trigonal Li6CaAlSi (lithium calcium aluminum silicide) (P3m1) was studied in r²SCAN, where its ω_max(Γ) without LO-TO splitting equals 417 cm^-1, its minimum optical vibrational frequency equals 117 cm^-1 and its phonon ω_rms equals 272 cm^-1. The (211) surface of Lu2Ru (I4/mcm) was studied in PBE, where its γ_surf equals 1.10 J/m². Lu2MnCrO7 (Imma) was studied in r²SCAN+U, where its largest site-resolved magnetic moment equals 2.72 μ_B, its μ0M equals 0.49 T and its energy by which FM order is favored over the best competing order equals 11 meV per magnetic atom. monoclinic TaSb2 (tantalum antimonide) (C2/m) was studied in PBEsol, where its unit cell dimension a equals 10.24 angstrom, its unit-cell edge length b equals 3.634 angstrom, its lattice parameter c equals 8.284 angstrom, its density equals 10.61 g/cm3, its ⟨dNN⟩ equals 2.840 angstrom and its angle between the a and c axes of the conventional cell equals 120.4 deg. As measured, it has a = 10.222, b = 3.645, c = 8.291 Å (polycrystal, 295 K, X-ray diffraction, on the paper's own axes).